{"compound": "Li2TaO3", "space_group": "Immm, No. 71", "method": "r²SCAN", "remark": "without LO-TO splitting", "highest optical phonon frequency at Γ [cm^-1]": 616}
{"compound": "Gd2Ni2Al", "space_group": "Immm, No. 71", "system": "(112) slab", "method": "r²SCAN", "specific surface energy [J/m²]": 1.24}
{"compound": "Cu3VO3Te", "space_group": "R3m, No. 160", "method": "PBEsol", "min. optical phonon freq. at Γ (imag. as negative) [cm^-1]": -47.93, "ε∞ (isotropic average)": 6.756, "long-wavelength index of refraction (isotropic average)": 2.599}
{"compound": "Sc2VRh5B2", "space_group": "P4/mbm, No. 127", "method": "r²SCAN", "number of electrons in occupied 3d states per Sc atom": 1.7, "centre of gravity of the occupied Sc 3d states with respect to the Fermi energy [eV]": -2.99, "number of electrons in occupied 3d states per V atom": 3.7, "centre of gravity of the occupied V 3d states with respect to the Fermi energy [eV]": -2.29, "number of electrons in occupied 4d states per Rh atom": 8.2, "centre of gravity of the occupied Rh 4d states with respect to the Fermi energy [eV]": -3.50}
{"compound": "CrGe3", "space_group": "Pmma, No. 51", "system": "no spin", "method": "r²SCAN", "mass density [g cm⁻³]": 5.59, "cohesive energy per atom [eV atom⁻¹]": 3.59, "DOS(EF) [per eV per atom]": 0.332}
{"compound": "Cu2Sb3", "space_group": "R-3c, No. 167", "system": "(10-11) slab, 11.2 Å film", "method": "PBEsol", "computed electronic band gap [eV]": 0.00}
{"compound": "Cu2AuAlS4", "space_group": "I-42m, No. 121", "method": "r²SCAN", "net spin magnetic moment including spin–orbit interaction [μB per formula unit]": 0.00}
{"compound": "Fe2MnPt", "space_group": "Fm-3m, No. 225", "method": "r²SCAN", "magnetic moment [μB/atom]": 2.53}
{"compound": "CuSe", "space_group": "Cmcm, No. 63", "method": "r²SCAN", "volume [Å3/atom]": 19.6, "experimental value": "CuSe (P63/mmc): volume 19.31 Å³/atom (diffraction)"}
{"compound": "Rb2CuAuI6", "space_group": "C2/m, No. 12", "method": "r2SCAN+rVV10", "volume [Å3/atom]": 38.3}
{"compound": "CaPt2GaAl", "space_group": "I-4m2, No. 119", "method": "r²SCAN", "nearest-neighbour Pt–Al distance [angstrom]": 2.52, "nearest-neighbour Pt–Ga distance [angstrom]": 2.52, "nearest-neighbour Ca–Pt distance [angstrom]": 3.19}
{"compound": "Rb3Y2InO6", "space_group": "C2/m, No. 12", "method": "r²SCAN", "formation enthalpy [eV atom⁻¹]": -2.52}